Simulation summary

Calculations on CaLa$_{2}$Rh$_{4}$Sb$_{3}$ (P$\bar{4}$m2) with r²SCAN yield a Ca 3d partial density of states at the Fermi level per eV per Ca atom of 0.19, a La 5d partial density of states at the Fermi level per eV per La atom of 0.54, a La 4f partial density of states at the Fermi level per eV per La atom of 0.081, a Rh 4d partial density of states at the Fermi level per eV per Rh atom of 0.53, a Sb 5s partial density of states at the Fermi level per eV per Sb atom of 0.026 and a Sb 5p partial density of states at the Fermi level per eV per Sb atom of 0.33.
Calculations on Mo$_{3}$B$_{4}$ (Immm) with PBEsol+DMFT yield a maximum PM-phase persistent d-shell moment of 0.090 μB, a maximum instantaneous local moment of a d shell of 1.721 μB and a quasiparticle mass renormalisation of 1.091.
Calculations on RbMnAuCl$_{6}$ (C2) with r²SCAN+U+rVV10 shifted to the HSE06 gap yield a static refractive index n(0) of 1.88, a clamped-ion dielectric permittivity ε(∞) of 3.53, a 589 nm refractive index of 2.11, a birefringence Δn at long wavelengths of 0.389, a birefringence (λ = 589 nm) of 0.752 and a photon energy at which the direct absorption coefficient reaches 1 μm⁻¹ of 2.07 eV.
Calculations on SrRh$_{2}$Ir (R$\bar{3}$m) with r²SCAN yield a n(Rh 4d) per atom summed over filled states of 8.3, a DOS-weighted average of E − E$_{F}$ over occupied Rh 4d states of -2.37 eV, a n(Ir 5d) per atom summed over filled states of 8.0 and a DOS-weighted average of E − E$_{F}$ over occupied Ir 5d states of -2.59 eV.
With G0W0 with spin-orbit coupling, we obtain for Tl$_{2}$Sb$_{2}$SeS$_{3}$ (P$\bar{1}$) a calculated band gap of 0.81 eV.
Calculations on Rb$_{3}$Cu$_{2}$CoF$_{9}$ (C2) with r²SCAN+U yield a ΔE$_{hull}$ of 13 meV/atom and a crystallographic density D$_{x}$ of 4.86 g/cm³.
Calculations on NiTa$_{2}$O$_{6}$ (Pbcn) with r²SCAN+U yield an elastic stiffness constant C$_{44}$ of 91.8 GPa, an elastic stiffness constant C$_{55}$ of 99.4 GPa and an elastic stiffness constant C$_{66}$ of 84.9 GPa.
Calculations on Zn$_{2}$GaPN$_{4}$ (Pmn2$_{1}$) with r²SCAN+rVV10 yield a calculated band gap of 2.62 eV.
Calculations on tetragonal Ga$_{2}$AsP(100) [zincblende (110)] covered by cubic potassium selenide (111), coincidence cell 3 with r²SCAN+rVV10 yield an interfacial work of separation of 0.219 J m⁻², a shortest film–substrate distance of 3.14 Å and a dipole-induced potential shift at the interface of -1.10 eV.
Calculations on delafossite CuInO2 (R-3m) with HSEsol yield a highest phonon frequency as q → 0 including the nonanalytic term of 744 cm-1.
With r²SCAN, we obtain for YTi2Sn (Cmcm) a plasma frequency ω$_{p}$ of 1.99 eV, an rms electron group velocity at E$_{F}$ of 2.70 ×10⁵ m/s, a ρ$_{0λ}$ product of 35.8 ×10⁻¹⁶ Ω m², a smallest principal plasma frequency of 1.57 eV, a largest intraband plasma frequency of 2.42 eV and a ρλ product along the best axis of 23.9 ×10⁻¹⁶ Ω m².
With r²SCAN, we obtain for CrCoRu$_{2}$ (P4/mmm) a Cr 3d partial density of states at the Fermi level per eV per Cr atom of 0.77, a Co 3d partial density of states at the Fermi level per eV per Co atom of 0.66 and a Ru 4d partial density of states at the Fermi level per eV per Ru atom of 0.89.
Calculations on AgNiSbS$_{3}$ (P2$_{1}$2$_{1}$2$_{1}$) with HSE yield a calculated band gap of 1.72 eV.
With r²SCAN, we obtain for Y3Rh2Cu (P4/mmm) a real permittivity ε′ at 633 nm of -4.7 and an imaginary permittivity ε″ at 633 nm of 10.
With r²SCAN, we obtain for ZrSnTe$_{4}$ (010) (Cmc2$_{1}$) a surface ionisation energy of 4.75 eV.
Calculations on Hg$_{2}$SO$_{4}$ (P2/c) (+2.4% biaxial strain parallel to (001)) with rev-vdW-DF2 yield a strain energy of 3.471 meV/atom and a mean in-plane stress σ$_{∥}$ (positive = tensile) of 1.611 GPa.
With GGA-PBEsol, we obtain for hexagonal-diamond Ge (remark: without LO-TO splitting) an ω$_{max}$(Γ) of 288 cm-1. Experimentally, Ge (P63/mmc) has a highest zone-centre phonon of 299 cm⁻¹ (4-layer polytype, powder, Raman).
Calculations on Sr$_{4}$SnTe$_{5}$ (I4/mmm) with r²SCAN+rVV10 yield a valence-band hole effective mass within the ab plane of 0.11 m₀.
Calculations on MgNb$_{2}$O$_{5}$ (Cmcm) with SevenNet-l3i5 (machine-learned potential) yield a minimum optical phonon frequency ω$_{min}$ at the Γ point (imaginary modes negative) of 86.55 cm-1.
Calculations on Ag$_{2}$SiTe$_{2}$Se (Cmc2$_{1}$) with HSE06 + SOC yield a carrier concentration n = p in the undoped material at 600 K of 1e+15 cm^-3 and a carrier concentration n = p in the undoped material at 900 K of 7.8e+16 cm^-3.
Calculations on HgCd2ZnSb4 (P21) with r²SCANh yield an average volume per atom of 28.1 A^3/atom.
With r²SCAN+U, we obtain for Sr$_{2}$FeSbO$_{6}$ (P$\bar{1}$) a calculated minimum direct band gap of 2.57 eV and a calculated E$_{gap}$ with SO coupling of 2.49 eV.
With r²SCAN+rVV10, we obtain for Sr$_{4}$OI$_{6}$ (P6$_{3}$mc) a formation enthalpy of -2.19 eV/atom.
Calculations on TlAgSbTe$_{3}$ (P2$_{1}$/m) with r²SCAN+rVV10 yield a plasma frequency ω$_{p}$ of 1.89 eV, an rms electron group velocity at E$_{F}$ of 3.25 ×10⁵ m/s, a ρ$_{0λ}$ product of 47.5 ×10⁻¹⁶ Ω m², a smallest principal plasma frequency of 1.39 eV, a largest intraband plasma frequency of 2.45 eV and a ρλ product along the best axis of 29.4 ×10⁻¹⁶ Ω m².
Calculations on TaCr$_{2}$Mo$_{8}$ (C2/m) (using the TaW$_{2}$Mo$_{8}$ cell parameters) with r²SCAN+rVV10 yield an electronic density of states near the Fermi level (within about 0.4 eV) of 0.609 states/eV per atom.
Calculations on Ba$_{2}$Mn(BO$_{3}$)$_{2}$ (C2/m) with r²SCAN+U yield a bulk modulus divided by modulus of rigidity of 2.49, a v$_{l}$ of 5.14 km s⁻¹, a transverse speed of sound of 2.63 km s⁻¹, a Debye-averaged speed of sound of 2.94 km s⁻¹, a θ$_{D}$ of 372 K and a lower limit of lattice thermal conductivity of 1.0 W/m-K.
With r²SCAN, we obtain for Ba$_{2}$CaMg$_{3}$ (P4/mmm) a hyperbolic bandwidth of 0.00 eV and an average interband contribution to Im(ε) in the 800–2500 nm range of 24.
Calculations on Mg$_{2}$Pt$_{9}$Ru (P4/mmm) with r²SCAN yield an average volume per atom of 15.1 A^3/atom.
With r²SCAN+rVV10, we obtain for Cd[B(OH)$_{4}$]$_{2}$·2H$_{2}$O (P2/c) an electron density-of-states effective mass of 0.54 m₀, an effective density of states in the conduction band at room temperature of 9.9e+18 cm^-3, a spacing of the two lowest CBs of 1.95 eV, a hole mass of 5.9 m₀, a m*$_{DOS}$,h of 8.9 m₀ and a VB effective density of states at room temperature of 6.6e+20 cm^-3.
Calculations on a dilute Cu solute in tetragonal Fe2B (I4/mcm) with r²SCAN (remark: it replaces Fe) yield a solution energy E$_{sol}$ at solute saturation of 0.69 eV and a volume change of 0.1 Å³ per solute atom.
Calculations on a slab cut parallel to the (110) plane of Cs$_{2}$Ga$_{2}$As$_{2}$O (around 8 Å in thickness, indices relative to the ordered structure's axes) with GGA-PBEsol yield a calculated band gap of 1.28 eV.
With r²SCAN, we obtain for ZrCoB4 (Pbam) an unscreened free-electron (Drude) plasma energy of 2.98 eV, a minimum Drude plasma frequency over polarization directions of 2.34 eV, an energy of the lowest-lying plasmon of 22.72 eV, a solar-weighted absorptance of an optically thick sample of 47 %, a T$_{vis}$ of a 10 nm film of 31 % and a hyperbolic bandwidth of 0.00 eV.